Bi4V2O11 (P-1), O_i center
functional: r²SCAN with HSE06 band edges
remark: further charges may be stable
unpaired electrons (charge +2): 0.00
unpaired electrons (charge +1): 1
unpaired electrons (charge -2): 0.00

UCu2P2O10 (C2/m), +1% isotropic strain within the (010) plane
functional: r2SCAN meta-GGA
largest spin moment on one atom: 0.715 μB
energy relative to the unstrained cell: 1.208 meV/atom
mean in-plane stress, positive in tension: 1.457 GPa

KPF6 (R-3)
functional: HSE06 hybrid DFT
computed band gap: 10.08 eV

RbTlFe2Br8 (P-1)
functional: r²SCAN+U+rVV10
mean spins with what they induce (Fe): 5 μB

HfNbTa2Ge2 (Cmcm), under 10 GPa pressure
functional: HSE06 hybrid DFT
volume: 16.8 Å³/atom

LaB6/4H-SiC(0001) interface
functional: r²SCAN with HSE06 band edges
remark: this method failed its lab check
electron barrier: -0.87 eV
hole barrier: 4.00 eV

Sc5VRu6 (Cmmm)
functional: r2SCAN meta-GGA
states at the Fermi level per eV per atom of its element (Sc 3d): 0.39
states at the Fermi level per eV per atom of its element (V 3d): 0.97
states at the Fermi level per eV per atom of its element (Ru 4d): 0.52

Ba2Pd6ZnBi (C2/m)
functional: r2SCAN meta-GGA
reflectance (450 nm): 52 %
reflectance (550 nm): 55 %
reflectance (633 nm): 53 %
reflectance (650 nm): 52 %

ZnTe (P6422), +6.75% [0001]/[1-100] shear strain
functional: r2SCAN meta-GGA
remark: without LO-TO splitting
highest zone-center phonon: 206 cm-1
experiment: unstrained ZnTe (zinc blende, F-43m): highest zone-centre phonon 177 cm⁻¹ (single crystal, 300 K, off-resonance Raman)

CuAl2Si2As5 (P1)
functional: HSE06 hybrid DFT
computed band gap: 1.49 eV

KPb2Cl5 (P21/c)
functional: r²SCAN+rVV10
elastic constant (C44): 13.7 GPa
elastic constant (C55): 14.1 GPa
elastic constant (C66): 17.8 GPa
elastic constant (C15): 0.7 GPa
elastic constant (C25): 0.0 GPa
elastic constant (C35): 0.1 GPa

In7S10 (R32)
functional: r²SCAN+rVV10
electrons per atom (filled shells, In 5s): 1.0
band centre from the valence band top (filled shells, In 5s): -5.87 eV
electrons per atom (filled shells, In 5p): 1.5
electrons per atom (filled shells, S 3p): 4.6
band centre from the valence band top (filled shells, S 3p): -2.16 eV

CdS(01-12) (R3m)
functional: r2SCAN meta-GGA
surface energy: 0.59 J/m2

tetragonal BaO2 (I4/mmm), -1% uniaxial strain along [100]
functional: r2SCAN meta-GGA
density: 5.674 g/cm³
mean distance to the nearest neighbour: 1.891 Å
shortest distance from O to its first shell of neighbours: 1.492 Å
longest distance from O to its first shell of neighbours: 1.492 Å
mean transverse strain: 0.305 %
experiment: unstrained BaO2 (tetragonal, I4/mmm): density 5.43 g/cm³

CaAcPH2 (Cmcm)
functional: r2SCAN meta-GGA
energy above hull: 21 meV/atom
cohesive energy: 3.82 eV/atom
density: 5.27 g/cm³
formation energy with spin-orbit coupling: -1.082 eV/atom

Cu2HgGeSe2S2 (Fmm2)
functional: r2SCAN meta-GGA
field gradient Vzz (Cu): 1.97 ×10²¹ V/m²
field gradient's asymmetry (Cu): 0.22
quadrupole coupling size (Cu): 10.5 MHz
highest NQR line (Cu): 5.28 MHz
field gradient Vzz (Ge): -0.91 ×10²¹ V/m²

Zn2SeTe (Pmn21)
functional: Stillinger-Weber (force field)
shear modulus (Hill average): 31.04 GPa
Young's modulus (Hill average): 81.60 GPa
Poisson's ratio (Hill average): 0.315
longitudinal speed of sound in a polycrystal: 4.577 km/s
transverse speed of sound in a polycrystal: 2.381 km/s
elastic Debye temperature: 269.2 K

KTaO3/YScO3 heterojunction (substrate: SrTiO3(001))
functional: a dielectric-dependent hybrid with spin–orbit coupling
remark: this method failed a lab check: barrier for electrons
electron barrier from the first layer into the second: 3.102 eV

Y2CuAgGa2 (P3m1)
functional: r2SCAN meta-GGA
remark: metallic, and in good metals electrons carry most of the heat
bulk over shear modulus: 1.75
longitudinal sound speed: 4.70 km/s
transverse sound speed: 2.68 km/s
mean sound speed: 2.97 km/s
Debye temperature: 325 K
minimum lattice thermal conductivity: 0.76 W/(m K)

KLa2NbO6 (P21/c)
functional: HSE06 hybrid DFT
volume: 15.8 Å³/atom

HoIn3(100) (Pm-3m), 2 In termination above HoIn
functional: r2SCAN meta-GGA
work function: 4.22 eV

Li14Mn2Se9 (P-3)
functional: r2SCAN meta-GGA
distance to the next valence band of its spin: 0.02 eV

Sc5Pd4Sn (P4/mmm)
functional: r2SCAN meta-GGA
permittivity at 633 nm (ε1): -4.0
permittivity at 633 nm (ε2): 10

Ho/BeTe(001) interface
functional: r²SCAN with HSE06 band edges
remark: this method failed a lab check: a barrier's change between two contacts on one III–V crystal; this method failed a lab check: a barrier's change between two nitrides or other such compounds on Si or Ge; 4f levels left out
electron barrier: 0.896 eV
hole barrier: 1.51 eV

InGaZnO4 (P2/m), N_O-Mg_Zn pair, ordered mixed crystal
functional: HSE06 hybrid DFT
remark: Mg_Zn–N_O(+5) has rearranged away from the named sites; Mg_Zn–N_O(+5) may not be converged; N_O(+5) may not be converged
binding energy (positive if they attract) (Mg_Zn(0) + N_O(+5) → Mg_Zn–N_O(+5)): -0.55 eV

film of MnF2(100) on ScAlN2(010) [wurtzite (10-10)]
functional: r²SCAN+rVV10 with HSE06 band edges
valence offset (film less substrate): -0.73 eV
conduction offset (film less substrate): -0.12 eV

MnIrCoGe (F-43m)
functional: HSE06 hybrid DFT
lowest optical phonon at the zone centre (negative if imaginary): 173.7 cm⁻¹

NaGe3N4 (Aea2)
functional: r²SCAN+rVV10
shear modulus: 80 GPa
Young's modulus: 202 GPa

spinel CdRh2O4
functional: r2SCAN meta-GGA
bulk over shear modulus: 4.30
longitudinal sound speed: 5.76 km/s
transverse sound speed: 2.43 km/s
mean sound speed: 2.74 km/s
Debye temperature: 355 K
minimum lattice thermal conductivity: 1.1 W/(m K)

MnBr2Cl (Pnna)
functional: r²SCAN+U+rVV10
plasma frequency: 0.85 eV
rms Fermi velocity: 1.39 ×10⁵ m/s
resistivity times mean free path: 104 ×10⁻¹⁶ Ω m²
lowest plasma frequency: 0.59 eV
highest plasma frequency: 1.12 eV
resistivity times mean free path along best axis: 69.9 ×10⁻¹⁶ Ω m²

Mg8Au2Ga3 (Cmmm)
functional: r2SCAN meta-GGA
mean Bader charge (Mg): 1.49 e
mean Bader charge (Au): -3.03 e
mean Bader charge (Ga): -1.96 e

CsRbGeS3 (C2/m)
functional: r²SCAN+rVV10
volume: 31.6 Å³/atom